Computed values

Within r²SCAN+rVV10, KHSO4 [P21/c] is found to have an E$_{f}$ of -1.70 eV per atom. When KHSO4 (Pbca) is measured, the formation enthalpy is -1160.6 kJ/mol, or -1.7184 eV/atom (298.15 K).
ordered Sr$_{0.5}$Ca$_{0.5}$ [P$\bar{6}$m2] was studied in DFT (PBE), where its calculated density equals 2.18 g/cc, its formation energy with respect to competing phases equals 26 meV per atom, its cohesive energy E$_{c}$ equals 1.73 eV per atom and its density of states at the Fermi level equals 1.14 per eV per atom.
Within DFT (PBEsol), Sc$_{3}$In [Pm$\bar{3}$m] is found to have a bulk modulus K of 66 GPa.
Within r2SCAN meta-GGA, Be2ThB2O7 [Pnma] is found to have a static dielectric constant κ of 21.2.
Cs2PbCl6 [Fm-3m] was studied in r²SCAN+rVV10, where its magnetization M equals 0.00 μB/atom.
Within GW (G0W0 from PBE), lithium arsenide [P6$_{3}$/mmc] is found to have a theoretical E$_{g}$^dir of 2.687 eV.
LiBaSb [P63/mmc] was studied in r²SCAN+rVV10, where its calculated density equals 4.66 g/cc and its cohesive energy E$_{c}$ equals 3.36 eV per atom.
Within DFT-LDA, ceria (cerium dioxide) [Fm$\bar{3}$m] (+2.25% biaxial strain parallel to (001), zero out-of-plane strain) is found to have a theoretical E$_{g}$^dir of 1.785 eV. Experimentally, unstrained CeO2 (fluorite, Fm-3m) has a smallest direct gap of 3.37 eV (powder, diffuse reflectance).
Within HSE06 hybrid DFT, K$_{2}$LiAlH$_{3}$F$_{3}$ [R3m] is found to have a theoretical energy gap of 5.96 eV.
Rh$_{3}$CdIn$_{2}$ [P$\bar{3}$m1] was studied in r2SCAN meta-GGA, where its calculated density equals 11.03 g/cc, its formation energy with respect to competing phases equals -3 meV per atom, its cohesive energy E$_{c}$ equals 4.15 eV per atom and its density of states at the Fermi level equals 0.20 per eV per atom.
Mg$_{2}$CdAs$_{2}$ [P$\bar{4}$m2] was studied in DFT (PBE), where its lattice constant a equals 3.941 Å and its c equals 7.120 Å.
Within DFT (PBEsol), calcite-type AlBO3 [R-3c] is found to have a lowest zone-center optical phonon frequency (negative if imaginary) of 314.1 cm^-1, a direction-averaged lattice contribution to the thermal conductivity at 300 K of 41.92 W/(m·K), a phonon thermal conductivity perpendicular to the c-axis at 300 K of 42.94 W/(m·K), a lattice thermal conductivity in the c direction at 300 K of 39.87 W/(m·K) and a lattice thermal conductivity (κ$_{xx}$ + κ$_{yy}$ + κ$_{zz}$)/3 at 300 K with one isotope per element of 42.51 W/(m·K).
Within DFT (PBEsol), Ca3Re2N6 [I4/mmm] is found to have an atomic volume of 12.8 Å^3/atom.
NiSeS [P2$_{1}$3] (double counting: following, kelvin: 600) was studied in PBEsol+DMFT at 600 K, paramagnetic, where its paramagnetic DMFT band gap equals 0.0 eV, its correlation-induced mass enhancement calculated with DMFT equals 1.7, its γ per formula unit (DMFT) equals 10.2 mJ/(mol K²), its largest PM-state long-lived site magnetic moment along one axis calculated with DMFT equals 0.3 μ_B and its largest equal-time local moment along one axis in DMFT equals 1.08 μ_B.
BaP$_{2}$N$_{4}$ [I$\bar{4}$m2] was studied in r2SCAN meta-GGA, where its calculated density equals 4.02 g/cc, its formation energy with respect to competing phases equals 154 meV per atom and its cohesive energy E$_{c}$ equals 4.88 eV per atom.
Gd$_{3}$SnB [Pm$\bar{3}$m] was studied in r2SCAN meta-GGA, where its bulk modulus K equals 63 GPa.
Within r2SCAN meta-GGA, Be$_{2}$MnO$_{3}$ [Cc] is found to have a max. atomic moment of 3.79 μ_B, a magnetisation μ$_{0M}$ of 0.00 T and an energy change from FM to the most stable non-FM ordering of -223 meV per magnetic atom.
Within r2SCAN meta-GGA, KPd$_{3}$TlS$_{2}$ [R$\bar{3}$m] is found to have a magnetization M of 0.00 μB/atom.
sodium hexafluoroferrate(III) [Fm$\bar{3}$m] was studied in r²SCAN+U, where its calculated density equals 2.96 g/cc.
Within r2SCAN meta-GGA, Ba2H4P2O6(HPO3) [P1] (no spin) is found to have an E$_{f}$ of -2.06 eV per atom.
Within r²SCAN+rVV10, TlAuCl4 [C2/c] (remark: without LO-TO splitting) is found to have an ω$_{max}$(Γ) of 357 cm^-1.
CoGeAs [Pmn2$_{1}$] was studied in r2SCAN meta-GGA, where its calculated density equals 7.60 g/cc, its formation energy with respect to competing phases equals 70 meV per atom, its cohesive energy E$_{c}$ equals 3.93 eV per atom and its density of states at the Fermi level equals 0.30 per eV per atom.
Ta$_{2}$MoN$_{3}$ [P$\bar{6}$2m] was studied in MACE-MPA-0 (machine-learned potential), where its lowest zone-center optical phonon frequency (negative if imaginary) equals 41.53 cm^-1.
barium indium tantalate [Fm$\bar{3}$m] was studied in DFT (PBEsol), where its atomic volume equals 14.2 Å^3/atom.
Tc$_{3}$Ir [P6$_{3}$/mmc] was studied in r2SCAN meta-GGA, where its elastic shear modulus equals 186 GPa and its E equals 472 GPa.
CaMg$_{9}$O$_{10}$ [Cmmm] was studied in HSE06 hybrid DFT, where its theoretical energy gap equals 5.93 eV.
Within r2SCAN meta-GGA, rock-salt ZrN [Fm-3m] is found to have a magnetization M of 0.00 μB/atom.
Ca3MgSi2O8 [C2/c] was studied in r2SCAN meta-GGA, where its atomic volume equals 11.7 Å^3/atom. In the lab, it shows a volume of 11.76 Å³/atom (293 K, diffraction).
ThNi$_{2}$H$_{2}$ [P6/mmm] was studied in r2SCAN meta-GGA, where its room-temperature resistivity equals 17.8 micro-ohm cm.
Within r²SCAN+rVV10, Tl$_{2}$Ti(BO$_{3}$)$_{2}$ [R$\bar{3}$] (treated as non-magnetic) is found to have an elastic shear modulus of 27.1 GPa and an E of 65.4 GPa.
Within DFT (PBE), B$_{2}$AsSb [P$\bar{4}$m2] is found to have an E$_{f}$ of 0.24 eV per atom.
UVB$_{4}$ [Cmmm] was studied in DFT (PBE), where its max. atomic moment equals 0.60 μ_B, its magnetisation μ$_{0M}$ equals 0.13 T, its magnitude of the spin polarisation P at the Fermi energy equals 31 % and its energy change from FM to the most stable non-FM ordering equals 0.0 meV per magnetic atom.